1. tetragonal ZnV₂O₄: DFT (PBEsol) density of electronic states g(E) within roughly 0.4 eV on either side of the Fermi level 0.620 states/eV per atom, maximum atom-resolved spin moment 1.535 Bohr magnetons [measured: ordered moment = 0.65 μB (for V, 1.8 K, neutron powder diffraction)]
2. CdAl₂TeO₆ [#15]: DFT (r2SCAN) formation energy -2.20 eV/atom